DFT results

crystal  space group  case  method  remark  result  observed
ilmenite-type ZnTiO$_3$  #148  uniaxially strained by +1% along [0001], zero transverse strain  revTPSS  -  calculated smallest valence-to-conduction band gap at the same k-point 3.279 eV  unstrained ZnTiO3 (R-3): band gap 3.06 eV
tetragonal ordered Ba$_{0.5}$Ca$_{0.5}$Be$_2$N$_2$  #125  -  r2SCAN  -  electronic contribution to the dielectric constant from r2SCAN 5.01  -
tetragonal FeNi$_2$Pt  #119  -  r2SCAN  -  volume 12.2 A^3/atom  -
Lu3Ru2Pd  P4/mmm  -  r2SCAN  -  reflectivity at 450 nm 38 %; reflectivity at 550 nm 48 %; reflectivity at 633 nm 56 %; reflectivity at 650 nm 58 %  -
tetragonal YIn$_2$Sn  #123  -  r2SCAN  -  yttrium 4d occupation number per atom 2.3; occupied Y 4d band center relative to the Fermi level -2.53 eV; indium 5s occupation number per atom 1.2; occupied In 5s band center relative to the Fermi level -5.46 eV; indium 5p occupation number per atom 1.9; occupied In 5p band center relative to the Fermi level -3.41 eV  -
wurtz-stannite Ag$_2$CdGeS$_4$  -  -  r2SCAN with spin–orbit coupling  The undoped crystal's own electrons and holes change the coefficient by 10 μV/K or more up to 10¹⁸ per cm³ at 900 K, and the second set's often at heavier doping and lower temperature too. Those values hang on the gap, and on giving electrons and holes the same relaxation time. r2SCAN usually makes a gap too narrow. HSE06 gives these bands a gap of 1.75 eV  σ$_{aa}$/τ at zero doping and T = 600 K 0.00018 ×10¹⁸ per Ω m s; σ$_{aa}$/τ at zero doping and T = 900 K 0.011 ×10¹⁸ per Ω m s; intrinsic b-axis conductivity normalised by the relaxation time τ at 600 K 0.00013 ×10¹⁸ per Ω m s; intrinsic b-axis conductivity normalised by the relaxation time τ at 900 K 0.0084 ×10¹⁸ per Ω m s; σ$_{cc}$/τ at zero doping and T = 600 K 0.00014 ×10¹⁸ per Ω m s; σ$_{cc}$/τ at zero doping and T = 900 K 0.0088 ×10¹⁸ per Ω m s  -
tetragonal NdTiGe(001) surface  #129  -  r2SCAN  -  electron work function 2.62 eV  -
monoclinic C$_6$H$_{16}$Br$_4$Cu$_2$N$_2$  #14  -  r2SCAN+rVV10  -  ω$_{max}$ 3205 cm⁻¹; highest Γ-point LO phonon wavenumber 3205 cm⁻¹; average phonon frequency ⟨ω⟩ 1147 cm⁻¹; Debye temperature θ$_D$ from the average phonon frequency 2201 K; maximum phonon gap width Δω$_{max}$ 1445 cm⁻¹; zero-point vibrational energy (ZPVE) 213.4 meV per atom  -
amorphous Hf80Ti20 oxide  -  -  r2SCAN+rVV10  a learned potential made the glass  mass density ρ$_m$ 8.43 g/cc  -
In6ReO12  R-3  -  r2SCAN  -  r.m.s. amplitude of thermal vibration of In along the c-axis at T = 298 K 0.073 Å; rms thermal displacement of In atoms normal to the c axis at 298 K 0.083 Å; r.m.s. amplitude of thermal vibration of Re along the c-axis at T = 298 K 0.058 Å; rms thermal displacement of Re atoms normal to the c axis at 298 K 0.058 Å; r.m.s. amplitude of thermal vibration of O along the c-axis at T = 298 K 0.081 Å; rms thermal displacement of O atoms normal to the c axis at 298 K 0.099 Å  -
triclinic Cd$_3$Tl$_2$Sb$_3$  #2  Pb substitutional on Sb (Pb$_{\mathrm{Sb}}$) (next to 3 Cd and 1 Sb), on 1 of 12 sublattice sites  r2SCAN  doubtful: it includes the strain energy of another functional's geometry  substitution energy E$_{sub}$ 0.71 eV  -
monoclinic RbBiCl$_4$  #15  -  r2SCAN+rVV10  -  m$_e$* at 16° from the (100) plane normal 1.7 m0; electron effective mass at 16° from the c axis 6.6 m0  -
hexagonal CePdSb  #194  121Sb Mössbauer spectrum  r2SCAN  -  isomer shift (IS) at the Sb site relative to InSb 2.00 mm/s; antimony nuclear quadrupole coupling e²Qq 4.28 mm/s; EFG V$_{zz}$ (Sb) -9.75 ×10²¹ V/m²; (V$_{xx}$ − V$_{yy}$)/V$_{zz}$ at the Sb site 0.00  -
monoclinic C$_{20}$H$_{28}$Na$_2$O$_{26}$Zn  #12  -  r2SCAN+rVV10  -  electron density-of-states effective mass 6.8 m0; electron effective density of states (Nc) at 300 K 4.4e+20 per cm³; energy distance from the lowest conduction band to the next 0.34 eV; effective mass of holes 4.2 m0; density of states effective mass of holes 8.1 m0; valence band effective density of states N$_v$ at 300 K 5.8e+20 per cm³  -
Zr10Ga3Sb3  P-62m  -  r2SCAN  -  Re(ε) at 633 nm 3.7; ε″(633 nm) 22  -
Co4Ni7Pt  P-1  -  r2SCAN  -  elastic constant C$_{45}$ -1.3 GPa; elastic constant C$_{46}$ 39.0 GPa; elastic constant C$_{56}$ 0.0 GPa  -
trigonal TiTeS  #156  -  r2SCAN+rVV10  -  spectral width of the hyperbolic region 0.00 eV; C* 9; perceptual lightness L* 70; a* -7; yellowness (b*) 5; lowest of the three principal plasma energies 0.56 eV  -
C4H4GaI3N2  P-1  +0.8% biaxial strain in the (001) plane  r2SCAN+D3(BJ)  doubtful  hole eff. mass (directional harmonic avg.) 2.171 m0  -
tetragonal Y$_2$Pd$_3$GaGe$_4$  #115  -  r2SCAN  -  average Bader volume of Y 15.9 Å3; average Bader volume of Pd 20.6 Å3; average Bader volume of Ga 15.4 Å3; average Bader volume of Ge 18.5 Å3  -
orthorhombic CsCuThTe$_3$(010) surface  #63  -  r2SCAN+rVV10  -  surface energy per unit area 0.30 J/m²  -
tetragonal Sr$_2$InMoO$_6$  #139  -  r2SCAN+U  -  maximum sphere-projected spin moment 0.51 μ_B  -
TlAgAcCl5  C2/c  -  r2SCAN+rVV10  -  energy above the convex hull 142 meV per atom; cohesion energy 3.82 eV atom⁻¹; crystallographic density D$_x$ 4.79 g/cc; SOC-corrected formation energy -1.802 eV atom⁻¹  -
monoclinic MgRuZn$_6$  #12  -  r2SCAN  -  (ρλ)_max (worst transport axis) 26.4 ×10⁻¹⁶ Ω m²  -
cubic Pb$_7$SnTe$_8$(100) surface  #225  terminated by Pb$_4$Te$_4$ over Pb$_3$SnTe$_4$, from the bulk band edges  HSE06  -  surface electron affinity (EA) 3.51 eV  -
monoclinic UCu2Rb2S4  C2/m, #12  -  r2SCAN  -  hole effective mass along b 0.68 m0  -
orthorhombic YAlO$_3$  #62  missing Al atom (v$_{\mathrm{Al}}$)  r2SCAN with HSE06 band edges  -  number of unpaired electrons per defect of charge -2 1; number of unpaired electrons per defect of charge -3 0.00  -
amorphous Al$_{0.61}$Ti$_{0.29}$La$_{0.1}$O$_x$  -  -  r2SCAN+rVV10  a learned potential made the glass  optical relative permittivity ε$_{opt}$ 3.77; static relative permittivity 15.1  -
BaZrO$_3$(100) grown on SrTe(100)  -  -  r2SCAN+rVV10  -  W$_{sep}$ 0.63 J/m²; shortest film–substrate distance 2.65 Å; interface dipole -0.96 eV  -
cubic TiV$_2$Ru  #216  P = 6 GPa  AM05  -  mean density of states in a window of roughly ±0.2 eV centred on E$_F$ 1.085 states/eV per atom; ⟨v$_F$⟩ 3.968 10⁵ m/s  -
rhombohedral Bi  R-3m  -  RPBE  -  rigidity modulus μ of the isotropic aggregate 8.96 GPa; isotropic modulus of elasticity E 23.4 GPa; Poisson coefficient ν in the isotropic approximation 0.304; second-order elastic constant C$_{11}$ 56.2 GPa; second-order elastic constant C$_{12}$ 19.5 GPa; second-order elastic constant C$_{13}$ 13.8 GPa  shear modulus 12 GPa (static), Young's modulus 31.9 GPa (isotropic), Poisson's ratio 0.33 (polycrystal, 295 K), C11 63.7 GPa (single crystal, 295 K), C12 24.9 GPa (single crystal, 295 K), C13 24.5 GPa (single crystal, 300 K)
Sr3Ca3Sn10  C2  -  HSE06  -  volume 30.2 A^3/atom  -
CuAu-type In$_{0.5}$Ga$_{0.5}$As  -  Zn substitutional on Ga (Zn$_{\mathrm{Ga}}$)  a hydrogen-like model (on r2SCAN+rVV10's band mass)  a hydrogen-like estimate  acceptor ionization energy 0.02 eV; depth of the deepest CTL from the closest band edge 0.02 eV  -